Reported measurements

Experiment gives TaI2O (C2/m, Z = 4, 293 K, diffraction) a cell volume of 425.7 Å³.
Experiments find that LiLaGe2 (Pnma, 16 atoms per cell, 200 K, diffraction) has a cell volume of 341.6 Å³.
Experiments find that Cs2UCl4O2 (C2/m, Z = 2, 100 K, diffraction) has a cell volume of 514.4 Å³.
Experiments find that Ba2ErNbO6 (Fm-3m, 40 atoms per cell, experimental value quoted from Saines) has a cell volume of 596.8 Å³.
Experiment gives Cr (bcc, Im-3m, 2 atoms per cell, 298 K) a cell volume of 23.99 Å³.
Experiment gives Ca3PN (Pnma, Z = 4, powder X-ray diffraction) a cell volume of 422.2 Å³.
Experiments find that CuH3C6N4 (Pbca, Z = 8, 100 K, diffraction) has a cell volume of 1542 Å³.
Experiment gives La2CCl (R-3m, hexagonal axes, 12 atoms per cell, diffraction) a cell volume of 282.5 Å³.
Experiments find that Mo3Sb7 (cubic Ir3Ge7-type, Im-3m, Z = 4, single crystal, X-ray diffraction) has a cell volume of 873.4 Å³.
Experiment gives Ca2CoWO6 (P21/c, 20 atoms per cell, diffraction) a cell volume of 233.5 Å³.
Experiments find that C13H6O4S5 (Cm, 56 atoms per cell, 293 K, diffraction) has a cell volume of 767.8 Å³.
Experiment gives EuIn2Au (Cmcm, 16 atoms per cell, diffraction) a cell volume of 389.9 Å³.